Calculated properties

Formula & Space group & Case & Functional & Remark & Result & lab value \\
\hline
LiGdUF8 & I-4 & - & r²SCAN+U & the magnetic order is undecided & magnetic moment 0.45 μB/atom & - \\
CuScSb2S5 & Cmc21 & - & r²SCAN+rVV10 & - & conduction-band effective mass 0.40 m₀ & - \\
Y6As2Sb3Bi & C2/m, monoclinic & - & r2SCAN meta-GGA & - & unit cell dimension a 18.80 Å; lattice parameter b 4.307 Å; cell parameter along the c axis 8.649 Å; crystal density 6.128 g/cc; average nearest-neighbor distance 2.985 Å; conventional unit cell angle β 103.3 deg & - \\
Pt4S3Se5 & P3m1, trigonal & +1% isotropic strain within the (0001) plane & rev-vdW-DF2 & - & DOS within ~0.4 eV of EF 0.239 states/eV per atom & - \\
NaNbO3 & Pm-3m & at 2 GPa & PET-OMat-S+D3(BJ) (machine-learned potential) & without LO-TO splitting & maximum zone-center phonon frequency (no LO-TO splitting) 543 cm-1 & - \\
Mg2TaAl5 & I4/mmm, tetragonal & - & r2SCAN meta-GGA & - & intensity reflection coefficient at 450 nm 61 %; intensity reflection coefficient at 550 nm 62 %; intensity reflection coefficient at 633 nm 64 %; intensity reflection coefficient at 650 nm 64 % & - \\
Pr3MoO7 & P212121 & - & r²SCAN+U shifted to the HSE06 gap & - & long-wavelength index of refraction 2.19; high-frequency relative permittivity 4.80; real part of the complex refractive index at 589 nm 2.33; long-wavelength birefringence 0.074; birefringence value (Δn) at λ = 589 nm 0.110; lowest photon energy with direct absorption coefficient α_dir ≥ 1 μm⁻¹ 2.16 eV & - \\
Cs2KScBr6 & Fm-3m, cubic & - & r²SCAN+rVV10 & - & theoretical minimum vertical gap between the valence and conduction bands 3.72 eV & - \\
C22H14N8O14 & P-1, triclinic & - & r²SCAN+rVV10 shifted to the HSE06 gap & - & lowest photon energy with direct absorption coefficient α_dir ≥ 1 μm⁻¹ 2.89 eV; theoretical absorption onset energy minus bandgap 0.07 eV; lowest photon energy with direct absorption coefficient α_dir ≥ 10 μm⁻¹ 2.93 eV; direct contribution to the absorption coefficient at 589 nm 0.00 per μm; ideal solar cell efficiency η (thickness L = 0.5 μm, direct absorption) 5.8 % & - \\
WCo3 & P-6m2 & - & r2SCAN meta-GGA & - & maximum local spin magnetic moment μ_spin within a sphere 1.98 μB & - \\
PdSiTe3 & C2/m, monoclinic & - & r²SCAN+rVV10 & - & elastic stiffness constant C44 22.1 GPa; elastic stiffness constant C55 7.0 GPa; elastic stiffness constant C66 9.1 GPa; elastic stiffness constant C15 1.2 GPa; elastic stiffness constant C25 -0.1 GPa; elastic stiffness constant C35 -0.1 GPa & - \\
NaLaSn2O6 & R3 & - & HSE06 hybrid DFT & - & theoretical electronic band gap 3.89 eV & - \\
MoAs2 & C2/m, monoclinic & Mo-site Si (SiMo), substitution level 1/12 & HISS & doubtful: the cell isn't fully relaxed & DOS within ~0.4 eV of EF 0.204 states/eV per atom & - \\
Pt3In2Si & Cmcm, orthorhombic & - & r2SCAN meta-GGA & - & E_form -0.70 eV atom⁻¹ & - \\
Al7As4Sb3 & R3 & - & DFT (PBEsol) & - & harmonic mean of the directional hole effective masses 0.210 m₀ & - \\
AuGeSe3 & P21/c, monoclinic & - & r²SCAN+rVV10 & - & crystal density 6.22 g/cc; energy relative to competing phases 55 meV per atom; cohesive energy of the solid 3.36 eV atom⁻¹ & - \\
Au5Zn4Sn & P4/mmm, tetragonal & - & r2SCAN meta-GGA & - & CIE 1976 lightness 93; CIE a* -2; b* coordinate in CIELAB colour space 2; C* 3 & - \\
Sc6SiAs2S3 & C2/m & - & r2SCAN meta-GGA & - & mean Bader effective charge QB of Sc 1.65 e; mean Bader effective charge QB of Si -1.88 e; mean Bader effective charge QB of As -1.75 e; mean Bader effective charge QB of S -1.52 e & - \\
MgTiMo(PO4)3 & R3c & - & r²SCAN+U & - & oxygen 2p occupation number per atom 5.0; band center ε_2p − E_VBM of occupied O states -4.88 eV & - \\
Ge5Te4S & Imm2, orthorhombic & (010) face, Ge termination above Te, from the bulk band edges & HSE06 hybrid DFT & - & surface ionization energy 4.41 eV & - \\
LiNiO2 & Pmmn, orthorhombic & - & r²SCAN+U & - & K0 137 GPa & - \\
Heusler Co2FeIn & Fm-3m, cubic & - & r2SCAN meta-GGA & - & magnetic moment 1.38 μB/atom & - \\
CsRb3Np2S6 & C2/m, monoclinic & - & r²SCAN+rVV10 & - & main component Vzz of the EFG tensor at Cs -18.1 ×10²¹ V/m²; cesium electric field gradient (EFG) asymmetry parameter 0.65; magnitude of CQ(Cs) 1.50 MHz; maximum cesium nuclear quadrupole resonance (NQR) frequency 0.307 MHz & - \\
Sc2Fe5C4 & Fmmm, orthorhombic & - & r2SCAN meta-GGA & - & logarithmic volume derivative of the magnetic moment 2.29 & - \\
Zr6FeAl2 & P-62m & - & r2SCAN meta-GGA & - & Zr 4d contribution to N(EF) in states per eV per Zr atom 1.02; Fe 3d contribution to N(EF) in states per eV per Fe atom 0.68; Al 3p contribution to N(EF) in states per eV per Al atom 0.35 & - \\
Tm(OH)2Cl & Pnma & - & r²SCAN+rVV10 & 4f levels left out & energy cost of exfoliation per unit area (ΔE_exf) 50.8 meV/Å²; layer exfoliation energy (ΔE_exf) 91 meV per atom; monolayer ionization energy 7.59 eV; χ (monolayer) 2.60 eV; single-layer thickness (outermost atoms, center to center) 5.27 Å & - \\
CaZrO3 & R-3c, rhombohedral & - & rigid-ion Morse (force field) & - & atomic volume 13.3 Å³ per atom & CaZrO3 (Pm-3m): volume 12.99 Å³/atom (diffraction) \\
Sr2CrN3 & P-1 & - & r2SCAN meta-GGA & - & elastic stiffness constant C24 4.1 GPa; elastic stiffness constant C25 4.3 GPa; elastic stiffness constant C26 7.6 GPa; elastic stiffness constant C34 13.5 GPa; elastic stiffness constant C35 -4.9 GPa; elastic stiffness constant C36 2.2 GPa & - \\
amorphous In0.78Ga0.13Hf0.09O1.54 & - & - & r²SCAN with HSE06's shift & a learned potential made the glass & RI at 633 nm 2.095 & - \\
Zr8Sn2C3N3 & P-3m1 & - & r2SCAN meta-GGA & - & Drude plasma frequency 3.48 eV; RMS Fermi velocity 5.05 ×10⁵ m/s; bulk resistivity × electron mean free path 21.6 ×10⁻¹⁶ Ω m²; minimum plasma frequency 2.54 eV; Drude plasma energy (maximum over directions) 3.87 eV; ρ × λ (best axis) 17.8 ×10⁻¹⁶ Ω m² & - \\
calcite-type GaBO3 & R-3c, rhombohedral & ε = +1.6% along [0001], all other strain components zero & DFT (PBEsol) & - & average nearest-neighbor distance 1.509 Å; minimum distance from O to its nearest neighbors 1.384 Å; maximum first-shell O–neighbour separation r_max 1.384 Å & - \\
ZnTi2Te4 & C2/m, monoclinic & - & r2SCAN meta-GGA & - & Debye temperature ΘD from the average sound velocity 222.4 K & - \\